First-principles data

| Formula | Symmetry | Case | Theory | Remark | Highest Γ-point phonon frequency [cm-1] | expt. |
|---|---|---|---|---|---|---|
| NbCd3 | Pm-3m | - | PET-OMat-S (machine-learned potential) | without LO-TO splitting | 168 | - |
| ordered In0.75Ga0.25Se0.5S0.5 | R3m | biaxial ε_∥ = -1%, (0001) plane | rVV10 | without LO-TO splitting | 276 | - |
| terbium tantalate | P2/c | - | DFT (r2SCAN) | without LO-TO splitting | 815 | - |
| monoclinic beta-molybdenum trioxide | - | - | DFT (r2SCAN) | without LO-TO splitting | 1031 | MoO3 (Pnma): highest zone-centre phonon 1004 cm⁻¹ (298 K, b_u Mo-O1 stretch, infrared spectroscopy) |
| NaY2AgSe4 | P2/m | -1% uniaxial strain along [010] | DFT (PBEsol) | without LO-TO splitting | 219 | - |
| Ti3FeAl4 | P4/mmm | constrained to the Mn3FeAl4 lattice | hybrid DFT (HSE06) | doubtful: it relaxed to a cell whose proportions differ from the given one's by over 8%; without LO-TO splitting | 435 | - |
| PbCd4Se5 | I-4 | - | PET-OMAD-S (machine-learned potential) | without LO-TO splitting | 185 | - |
| Ga7As4Sb3 | R3m | - | MACE-MPA-0 (machine-learned potential) | without LO-TO splitting | 235 | - |
| BaZnGa | C2/m | - | DFT (PBEsol) | without LO-TO splitting | 166 | - |
| NaBTiO4 | I-4 | - | DFT (r2SCAN) | without LO-TO splitting | 974 | - |
| ordered BaTe0.5Se1.5 | Immm | - | r2SCAN+rVV10 | has imaginary modes; without LO-TO splitting | 174 | - |
| MnNbGaC | P-6m2 | - | DFT (PBEsol) | without LO-TO splitting | 679 | - |
| bismuth selenobromide | P63mc | biaxial ε_∥ = +0.75%, (0001) plane | r2SCAN+D3(BJ) | without LO-TO splitting | 188 | BiSeBr (Pnma): highest zone-centre phonon 180 cm⁻¹ (film, Raman) |
| BiIn2GaS6 | P21/m | - | r2SCAN+rVV10 | without LO-TO splitting | 400 | - |
| PtFeNi4 | Pmmm | - | MACE-MPA-0 (machine-learned potential) | without LO-TO splitting | 244 | - |
| 8H-silicon carbide | - | - | DFT (r2SCAN) | without LO-TO splitting | 965 | SiC (3C (zinc blende), F-43m): highest zone-centre phonon 797.5 cm⁻¹ (292 K, FTIR reflectance) |